First-principles data

r2SCAN+rVV10 gives the tin(100)–monolayer phosphorene interface an energy per unit area to separate the interface into unrelaxed slabs of 0.473 J/m2, an interlayer distance of 3.25 angstrom, a work function Φ of the contact of 4.19 eV and a change in E$_{vac}$ after adding the 2D layer of 0.335 eV. r2SCAN+rVV10 predicts that Y$_{5}$AgSe$_{8}$ (space group F-43m, no. 216) has a shortest Ag–Se bond length of 2.67 angstrom and a shortest Y–Se bond length of 2.72 angstrom. WC gives Ba2BiTaO6 (space group R-3) a calculated band gap of 2.5 eV. Measurements on Ba2BiTaO6 (R-3) find a band gap of 3.2 eV (film, 40 nm, optical absorption). PET-OMat-S (machine-learned potential) gives Ga$_{2}$Al$_{2}$N$_{3}$P (space group Cm, no. 8) (remark: without LO-TO splitting) an ω$_{max}$(Γ) of 607 cm^-1. r2SCAN predicts that hexagonal TiB$_{2}$ has a temperature coefficient of resistivity at room temperature of 0.55 % per K, a specific electrical resistance at 77 K of 0.18 μΩ cm, a 8 nm wire resistivity at room temperature along the best of three axes of 30 μΩ cm, a current-weighted electron mean free path at room temperature of 38 nm, a Drude relaxation time at room temperature of 52 fs and an electronic thermal conductivity LσT at room temperature (Wiedemann–Franz) of 110 W/(m K). r2SCAN + spin-orbit coupling predicts that CaMgSi (space group P4/nmm) has a valence-band spin splitting of 0.00 meV, a valence-band spin-splitting strength α$_{v}$ of 0.00 eV Å, a conduction-band spin splitting of 0.00 meV and a conduction-band spin-splitting coefficient α of 0.00 eV Å. r2SCAN+rVV10 predicts that HgAl$_{2}$Te$_{4}$ (space group Pc, no. 7) has a net magnetization of 0.0 Bohr magnetons per atom. r2SCAN with HSE06 band edges predicts that nitrogen substituting for oxygen in Cd$_{2}$OSe (space group I-42d, no. 122) (at the chemical potential limit most favorable to the defect) has a defect formation energy at the valence band maximum (q = +1) of 3.06 eV, a defect formation energy at the valence band maximum (q = 0) of 2.95 eV and a defect formation energy at the valence band maximum (q = -1) of 3.72 eV. HSE06 predicts that Ba2CoCl6 (space group P21/c) has an ε$_{∞}$ of 3.23, an index of refraction of 1.80, a n$_{max}$ − n$_{min}$ of 0.008, a sub-bandgap reflectance of 0.081 and an electronic polarizability α$_{e}$ of 23.7 Å³ per formula unit. r2SCAN + spin-orbit coupling predicts that free carriers (electrons) in CaC$_{6}$ (space group R-3m, no. 166) (remark: The undoped crystal's own electrons and holes change the coefficient by 10 μV/K or more up to 10²⁰ per cm³ at 300 K, up to 10²¹ at 600 K and up to 10²¹ at 900 K, and the second set's often at heavier doping and lower temperature too. Those values hang on the overlap, and on giving electrons and holes the same relaxation time. r2SCAN can close a real gap. HSE06 gives these bands no gap) has a maximum power factor divided by relaxation time at room temperature of 0.20 ×10¹⁰ W/(m K² s), a maximum power factor divided by relaxation time at 600 K of 0.79 ×10¹⁰ W/(m K² s) and a maximum power factor divided by relaxation time at 900 K of 1.9 ×10¹⁰ W/(m K² s). r2SCAN0, of the electrons alone, at long wavelengths predicts that La$_{2}$SiO$_{5}$ (space group P2$_{1}$/c, no. 14) has a n$_{max}$ − n$_{min}$ of 0.036 and an index of refraction of 1.823. Experiment gives La2SiO5 (P21/c) a refractive index of 1.855 (at 589 nm, middle principal value). r2SCAN predicts that Ba2CaCuGa2F14 (space group C2/c) has an elastic constant C$_{11}$ of 97.6 GPa, an elastic constant C$_{12}$ of 49.7 GPa, an elastic constant C$_{13}$ of 32.4 GPa, an elastic constant C$_{22}$ of 110 GPa, an elastic constant C$_{23}$ of 37.4 GPa and an elastic constant C$_{33}$ of 115 GPa.